Within r2SCAN meta-GGA, Mg3Ir5Si2 (P4/mbm) (remark: metallic, and in good metals electrons carry most of the heat) is found to have a B/G ratio of 2.56, a longitudinal elastic wave velocity (vl) of 4.72 km/s, a transverse acoustic velocity of 2.39 km/s, an average acoustic velocity of 2.68 km/s, a θD of 324 K and a glass limit of κ_lat of 0.87 W/(m K).

Rb2Cd2(SO4)3 (P213) was studied in r2SCAN meta-GGA, where its average phonon frequency of the Rb atoms equals 71 cm-1, its average phonon frequency of the Cd atoms equals 123 cm-1, its average phonon frequency of the S atoms equals 683 cm-1 and its average phonon frequency of the O atoms equals 485 cm-1.

Measurements on Cs2AgBiBr6 (Fm-3m) find a = 11.25 Å (cubic double perovskite, powder X-ray diffraction). caesium silver bismuth bromide double perovskite was studied in HSEsol, where its unit-cell parameter a equals 11.203 Å.

BeSiSb2 (I-42d) was studied in PET-OMAD-S (machine-learned potential), where its bulk modulus B equals 59 GPa.

Within r2SCAN meta-GGA, the (001) surface of CuCr2O4 (I41/amd) (ending in Cu over Cr2O4, from the bulk band edges) is found to have a valence band maximum below the vacuum level of 4.49 eV.

Co(10-10)/1L-GeSe was studied in r2SCAN+rVV10 (remark: the sheet didn't stay whole), where its rigid work of separation equals 3.07 J/m^2, its contact work function equals 4.83 eV and its change in vacuum level upon adsorption of the 2D material equals -0.214 eV.

PrCu2Sn2 (P4/nmm) was studied in r2SCAN meta-GGA, where its wavelength of the dip in R(λ) equals 720 nm and its dip reflectance equals 51 %.

the tetragonal GeO2(100)/γ-Sr2GeSe4(010) interface was studied in r2SCAN+rVV10 with HSE06 band edges, where its valence-band offset (GeO2 minus Sr2GeSe4) equals -2.42 eV and its conduction-band offset (GeO2 minus Sr2GeSe4) equals -1.30 eV.

Within r2SCAN meta-GGA, Pd2AgBi (Fm-3m) is found to have a temperature coefficient of resistivity at 300 K of 0.34 % per K, a resistivity ρ at T = 77 K of 5.3 uOhm cm, a 8 nm wire resistivity at 300 K along the best of three axes of 37 uOhm cm, a current-weighted carrier mean free path ℓ (300 K) of 5.8 nm, a Drude relaxation time at 300 K of 6.1 fs and an electronic thermal conductivity LσT at 300 K (Wiedemann–Franz) of 32 W/(m K).

The (001) surface of Ni3Sn2 (Pnma) (ending in Sn over 3 Ni) was studied in r2SCAN meta-GGA, where its out-of-plane displacement of outer tin atoms (positive away from the slab centre) equals 0.04 Å.

MgAl2B28 (P1) was studied in r2SCAN meta-GGA, where its B/G ratio equals 1.05, its longitudinal elastic wave velocity (vl) equals 13.0 km/s, its transverse acoustic velocity equals 8.44 km/s, its average acoustic velocity equals 9.26 km/s, its θD equals 1389 K and its glass limit of κ_lat equals 4.2 W/(m K).

Ba6Ni5O15 (R32) (at 9 GPa) was studied in DFT (PBEsol), where its V/N equals 12.6 Å^3/atom.

ZrNbMn3Al (P63mc) was studied in r2SCAN meta-GGA, where its theoretical band gap equals 0.00 eV.

ordered AlAs0.25Sb0.75 (I-42m) was studied in DFT (PBEsol) (remark: doubtful), where its length of lattice vector c equals 12.07 Å.

Within r2SCAN meta-GGA, Hf2C (R-3m) is found to have an electron occupation of the 5d subshell per hafnium atom of 2.9, a DOS-weighted average of E − EF over occupied Hf 5d states of -2.57 eV, an electron occupation of the 2p subshell per carbon atom of 3.3 and a DOS-weighted average of E − EF over occupied C 2p states of -3.76 eV.

Within r2SCAN+rVV10 with HSE06 band edges, the rhombohedral Ba2NF(10-14)/tetragonal BaWO4(001) interface is found to have a valence-band offset (Ba2NF minus BaWO4) of 4.24 eV and a conduction-band offset (Ba2NF minus BaWO4) of -0.137 eV.

Within r2SCAN+U, LiVO(CO3) (P21/c) is found to have a net spin moment of 0.29 μ_B/atom.

Measurements on La (P63/mmc) find a shear modulus of 14.3 GPa (α, 298 K) and a Young's modulus of 36.6 GPa (α, dhcp). Within r2SCAN+rVV10, dhcp La (P63/mmc) is found to have a modulus of rigidity (G) of 13 GPa and an elastic modulus of 34 GPa.

Within r2SCAN meta-GGA, ZrNiRhPd (Pmmm) is found to have an electron occupation of the 4d subshell per zirconium atom of 3.0, a DOS-weighted average of E − EF over occupied Zr 4d states of -3.02 eV, an electron occupation of the 3d subshell per nickel atom of 8.8, a DOS-weighted average of E − EF over occupied Ni 3d states of -1.65 eV, an electron occupation of the 4d subshell per rhodium atom of 8.4 and a DOS-weighted average of E − EF over occupied Rh 4d states of -2.59 eV.

samarium(III) hydride (SmH3) (P-3c1) was studied in r2SCAN + spin-orbit coupling (remark: The undoped crystal's own electrons and holes change the coefficient by 10 μV/K or more up to 10¹⁸ per cm³ at 300 K, up to 10¹⁹ at 600 K and up to 10¹⁹ at 900 K, and the second set's often at heavier doping and lower temperature too. Those values hang on the gap, and on giving electrons and holes the same relaxation time. r2SCAN usually makes a gap too narrow. In the DFT code and without spin-orbit coupling, HSE06 gives these bands a gap of 0.43 eV), where its thermoelectric power of the undoped crystal at 300 K equals 45 uV/K, its thermoelectric power of the undoped crystal at 600 K equals 31 uV/K and its thermoelectric power of the undoped crystal at 900 K equals 24 uV/K.

Ba2Ga6SiGe (Amm2) (superlattice with 1/1 periodicity) was studied in BEEF-vdW (remark: doubtful), where its mean density of states in a window of roughly ±0.4 eV centred on EF equals 0.266 states/eV per atom.

Interstitial Ne diffusion in neon (Ne) (Fm-3m) (path: the easiest) was studied in r2SCAN+rVV10 on a learned potential's paths, where its diffusion energy barrier equals 0.02 eV.

ScPd2Si (Cmcm) was studied in r2SCAN meta-GGA, where its single-crystal elastic constant C11 equals 182 GPa, its single-crystal elastic constant C12 equals 141 GPa, its single-crystal elastic constant C13 equals 120 GPa, its single-crystal elastic constant C22 equals 223 GPa, its single-crystal elastic constant C23 equals 70.4 GPa and its single-crystal elastic constant C33 equals 300 GPa.

Within r2SCAN with HSE06 band edges, an O vacancy defect in RbVO(P2O7) (P21/c) (4e site at (0.04, 0.02, 0.9), most favorable growth conditions for the defect) (remark: further charges may be stable) is found to have an E_form (EF at midgap) of 0.13 eV.

rhombohedral double perovskite Ba2BiSbO6 was studied in HSE06 hybrid DFT, where its high-frequency dielectric constant equals 4.65, its refr. index equals 2.16, its double refraction equals 0.027, its reflectivity below the band gap equals 0.134 and its electronic contribution to the polarizability equals 20.6 Å³ per formula unit.

Within r2SCAN+rVV10, cubic CaSe(100) with a TaN(10-10) [P-62m] overlayer, lattice match 2 (remark: this method failed a lab check: work of separation) is found to have a W_sep of 1.66 J/m^2.

Within r2SCAN meta-GGA, AgMgZnF6 (C2/c) is found to have a single-crystal elastic constant C44 of 32.3 GPa, a single-crystal elastic constant C55 of 29.4 GPa, a single-crystal elastic constant C66 of 32.5 GPa, a single-crystal elastic constant C15 of 11.8 GPa, a single-crystal elastic constant C25 of -1.3 GPa and a single-crystal elastic constant C35 of 9.4 GPa.

YZrIr2Ga4 (Amm2) was studied in r2SCAN meta-GGA, where its DOS(EF) equals 0.55 per eV per atom.

Pb2BiFeO6 (C2/m) was studied in r2SCAN+U, where its V/N equals 13.5 Å^3/atom.

O on As's site in wurtzite GaAs (P63mc) (in the growth that favours it most) was studied in r2SCAN with HSE06 band edges (remark: further charges may be stable), where its defect formation energy ΔHD,q (q = +1, EF = EV) equals 1.62 eV, its defect formation energy ΔHD,q (q = 0, EF = EV) equals 2.59 eV, its defect formation energy ΔHD,q (q = -1, EF = EV) equals 3.42 eV, its defect formation energy ΔHD,q (q = -2, EF = EV) equals 5.10 eV and its defect formation energy ΔHD,q (q = -3, EF = EV) equals 6.62 eV.

CaMgZnAl (F-43m) (at 3 GPa) was studied in HSE06 hybrid DFT, where its V/N equals 20.3 Å^3/atom.

Within r2SCAN meta-GGA, KAuC2 (P4/mmm) is found to have a B/G ratio of 2.08, a longitudinal elastic wave velocity (vl) of 3.78 km/s, a transverse acoustic velocity of 2.05 km/s, an average acoustic velocity of 2.29 km/s, a θD of 238 K and a glass limit of κ_lat of 0.53 W/(m K).